r2SCAN gives Al1 B4 V1 in Immm an antiferromagnetic-to-paramagnetic transition temperature of 155 K, a T$_{ord}$ (mean field) of 208 K, a paramagnetic Curie temperature θ$_p$ of -129 K and a width of the magnon spectrum of 203 meV. HSE06 predicts that orthorhombic CdP$_2$ (under an applied pressure of 2 GPa) has a calculated band-gap energy of 2.14 eV. Experiment gives CdP2 (P43212) at ambient pressure a band gap of 2.02 eV (single crystal, 293 K). GFN1-xTB (tight binding) predicts that B1 N1 in F$\bar{4}$3m has a V/N of 5.9 Å³/atom. In experiments on it, the volume is 5.91 Å³/atom (diffraction). r2SCAN+rVV10 gives P1 S1 Sc1 Se3 in P$\bar{1}$ a calculated band-gap energy of 1.46 eV. r2SCAN+SOC gives holes in Al1 Cu2 Ga1 S4 in I$\bar{4}$ a largest ratio of power factor to scattering time at 300 K of 14 ×10¹⁰ W/(m K² s), a largest ratio of power factor to scattering time at 600 K of 39 ×10¹⁰ W/(m K² s) and a largest ratio of power factor to scattering time at 900 K of 55 ×10¹⁰ W/(m K² s). r2SCAN gives marcasite-type FeSe2 in Pnnm a shear modulus of elasticity of 102 GPa, a Young's modulus of 240 GPa, a Poisson's ratio ν of 0.18, a ρ of 7.19 g/cm^3, a bulk modulus −V(∂P/∂V) of 125 GPa and an A^U of 0.20. Experiment gives FeSe2 (Pnnm) a density of 7.134 g/cm³ (ferroselite, 298 K, X-ray cell volume) and a bulk modulus of 121.6 GPa (marcasite type (ferroselite), single crystal, 298 K, second-order Birch-Murnaghan fit to 46 GPa, X-ray diffraction under pressure). vdW-DF-cx gives rock-salt NaF a stiffness matrix element C33 of 95.4 GPa, a stiffness matrix element C44 of 26.6 GPa and a stiffness matrix element C66 of 26.6 GPa. Measurements on it find a C44 of 28.2 GPa (B1, single crystal, 298 K, adiabatic). r2SCAN+rVV10 gives Al1 N1 O1 Zn1 in Pmc2$_1$ a V/N of 11.0 Å³/atom. HSE06 gives Cs1 Tl1 in Fddd a calculated minimum direct band gap of 0.60 eV, a calculated electronic band gap E$_g$ with SOC included of 0.52 eV and a calculated spin-orbit-corrected direct band-gap energy of 0.52 eV. r2SCAN gives Co1 Sb2 Ti5 in I4/mcm a shear modulus of elasticity of 57.3 GPa, a Young's modulus of 148 GPa, a Poisson's ratio ν of 0.29, a ρ of 6.50 g/cm^3, a bulk modulus −V(∂P/∂V) of 117 GPa and an A^U of 0.42. r2SCAN+rVV10 gives Co1 Se4 Ti1 in P2/m a resistivity–mean free path product along the worst axis of 117 ×10⁻¹⁶ Ω m². r2SCAN+rVV10 gives amorphous La49Hf31Al20 oxide (remark: a learned potential made the glass) an ion-clamped dielectric constant of 4.01 and a static dielectric constant ε$_0$ of 22.4. r2SCAN gives B12 Ni11 Pt2 in C2/m a total magnetic moment per atom of 0.00 μB per atom. r2SCAN predicts that the (001) surface of Cu2Au5 in I4/mmm has a γ$_{surf}$ of 0.86 J m-2. r2SCAN predicts that K1 Li1 S3 U1 in Cmcm has a potassium electric field gradient (V$_{zz}$) of 0.33 ×10²¹ V/m², a quadrupole asymmetry parameter for potassium of 0.92, a K quadrupolar coupling magnitude of 0.475 MHz, a highest K NQR frequency of 0.269 MHz, a lithium electric field gradient (V$_{zz}$) of 0.047 ×10²¹ V/m² and a quadrupole asymmetry parameter for lithium of 0.99. r2SCAN and r2SCAN+rVV10 predicts that Mo3Se2S4 in P3m1 has a maximum polar-mode LO frequency ω$_{LO}$ of 466 cm^-1.